## Ga3K (F222, orthorhombic), Ga-site Sn (5-fold site), 1-in-18 replacement
GGA-PBEsol results
substitution energy: 0.46 eV

## CdS (R3m, rhombohedral), -3% uniaxial strain parallel to [1-100]
GGA-PBEsol results
volume: 24.6 Å³ per atom
expt.: unstrained CdS (F-43m): volume = 24.81 Å³/atom (diffraction)

## Ga4Ir2Rh (I4/mmm, tetragonal)
r²SCAN results
mean Bader basin volume (Rh): 17.8 Å³
mean Bader basin volume (Ir): 19.8 Å³
mean Bader basin volume (Ga): 12.2 Å³

## SrMg(SO4)2 (R-3)
r²SCAN results
shear modulus: 41.4 GPa
Young's modulus: 102 GPa
Poisson ratio: 0.23
density: 3.58 g/cm³
hydrostatic bulk modulus: 62.3 GPa
universal anisotropy index: 0.45

## C17H18N2O2 (P-1, triclinic)
r²SCAN+rVV10 results
hole mass (along a): 4.8 m_e

## USrS2F (P4/nmm, tetragonal)
r²SCAN results
volume: 22.4 Å³ per atom

## La2TiPt4Si3 (P-4m2)
r²SCAN results
field gradient Vzz (La): 8.64 ×10²¹ V/m²
field gradient's asymmetry (La): 0.21
quadrupole coupling size (La): 43.0 MHz
highest NQR line (La): 9.18 MHz
field gradient Vzz (Ti): 2.64 ×10²¹ V/m²
field gradient's asymmetry (Ti): 0.00

## ordered Si0.5Ge0.5 (P63mc, hexagonal)
GGA-PBEsol results
shear modulus (Hill average): 57.24 GPa
Young's modulus (Hill average): 139.1 GPa
elastic constant C11: 165.3 GPa
elastic constant C12: 46.43 GPa
elastic constant C13: 31.23 GPa

## SrIn2P2 (R-3m)
GGA-PBEsol results
lowest optical phonon at the zone centre (negative if imaginary): 61.64 cm⁻¹
mean lattice thermal conductivity at 300 K: 7.564 W/(m K)
lattice thermal conductivity across the c axis at 300 K: 8.056 W/(m K)
lattice thermal conductivity along the c axis at 300 K: 6.580 W/(m K)
mean lattice thermal conductivity at 300 K with a single isotope of each element: 7.588 W/(m K)

## cubic SiGe(110) covered by monoclinic NbAs2(001)
r²SCAN+rVV10 results
remark: this method failed a lab check: work of separation
work of separation: 2.64 J/m²

## Au4Zr (I4/m, tetragonal), in the unit cell of TiAu4
PET-OMat-S (machine-learned potential) results
lowest optical phonon at the zone centre (negative if imaginary): 86.30 cm⁻¹

## Nb5YK2O15 (P4/mbm, tetragonal)
r²SCAN results
electron density of states mass: 2.8 m_e
effective density of conduction states at 300 K: 1.2e+20 per cm³
distance to the next conduction band: 0.00 eV
hole mass: 4.4 m_e
hole density of states mass: 6.3 m_e
effective density of valence states at 300 K: 4e+20 per cm³